HSE06 gives P2S7 (P21/c) a computed E$_{g}$ of 3.0 eV.
HSE06 gives cadmium sulfide (No. 156) a computed E$_{g}$ of 2.1 eV. In the lab, CdS (hexagonal (wurtzite), P63mc) shows a band gap of 2.44 eV (powder, UV-Vis diffuse reflectance).
HSE06 predicts that Nb$_{4}$RhS$_{8}$ (No. 194) has a computed E$_{g}$ of 0.0 eV.
PBEsol predicts that C$_{2}$N$_{4}$NbV$_{5}$ (No. 38) (lattice fixed to that of Ta$_{5}$NbC$_{2}$N$_{4}$) has a computed E$_{g}$ of 0.0 eV.
r2SCAN gives LaPtRhY (No. 38) a computed E$_{g}$ of 0.0 eV.
HSE12s gives Ge$_{3}$NiPdRu$_{2}$Si (No. 8) a computed E$_{g}$ of 0.0 eV.
HSE06 gives vanadium antimonate (No. 15) a computed E$_{g}$ of 3.0 eV.
HSE06 gives Au$_{2}$Ni$_{3}$Sn$_{2}$ (No. 166) a computed E$_{g}$ of 0.0 eV.
r2SCAN gives CGeNbV (No. 186) a computed E$_{g}$ of 0.0 eV.
HSE06 gives the (001) surface of Ba9Ga4 (I4/m) (8.4 Å film) a computed E$_{g}$ of 0.0 eV.
HSE06 gives titanium tetrafluoride (No. 2) a computed E$_{g}$ of 7.3 eV.
DD-r2SCANH predicts that 33R-silicon carbide ((11-20) biaxial strain, ε = -0.5%) has a computed E$_{g}$ of 3.1 eV. When unstrained SiC (33R, R3m) is measured, the band gap is 3.0 eV (4.2 K).
HSE06 gives O$_{6}$SnTi$_{2}$ (No. 136) a computed E$_{g}$ of 3.3 eV.
MS2 gives beta-Si3N4 (P63/m) a computed E$_{g}$ of 4.8 eV. In experiments on Si3N4 (amorphous), the band gap is 4.8 eV (photoelectron spectroscopy).
GW (G₀W₀@r2SCAN) gives IF5 (Cmc21) (at 3 GPa) a computed E$_{g}$ of 8.1 eV.
HSE06 gives silica (No. 87) a computed E$_{g}$ of 8.5 eV. When SiO2 (quartz, P3121) is measured, the band gap is 9.0 eV (approximate).